First-principles data

| Formula | Symmetry | experiment | Theory | Remark | Result |
|---|---|---|---|---|---|
| zinc-blende GaN | F-43m | GaN (P63mc): thermal conductivity = 210 W/(m K) (300 K) | PBEsol | - | mean phonon thermal conductivity κph at a temperature of 300 K 197.4 W m⁻¹ K⁻¹; Tr(κL)/3 at 300 K with zero isotopic mass variance 271.8 W m⁻¹ K⁻¹ |
| Si0.8Sc0.2O1.9 on a Si substrate | - | - | r2SCAN | a learned potential made the glass; this method failed its lab check | dielectric layer mass density 2.397 g/cm3; ε_inf (insulator) 2.375 |
| PdSTe | P3m1 | - | r²SCAN+rVV10 | - | Vzz(Te) 2.54 ×10²¹ V/m²; quadrupole asymmetry parameter for tellurium 0.00; Vzz(S) 2.52 ×10²¹ V/m²; quadrupole asymmetry parameter for sulfur 0.00; magnitude of the S quadrupole coupling constant 4.24 MHz; highest S NQR frequency 2.12 MHz |
| PtTa2Te7 | C2/m | - | r²SCAN+rVV10 | - | calculated electronic band gap 0.00 eV |
| MnCo3As4 | P2/m | - | r2SCAN | - | density of states at the Fermi level 0.40 per eV per atom |
| lithium disilicate (Li2Si2O5) | Pbcn | - | r2SCAN | - | hole eff. mass (c direction) 6.0 mₑ; hole effective mass along a 6.2 mₑ; mh* along b 6.6 mₑ |
| As2LiMnNa2 | Ibam | - | r2SCAN | - | saturation magnetic polarisation Js 0.38 T; spin polarization at the Fermi level 100 % |
| monoclinic arsenic tritelluride | - | bulk modulus = 24 GPa (powder, high-pressure X-ray diffraction) | r²SCAN+D4 | - | bulk modulus B0 24 GPa |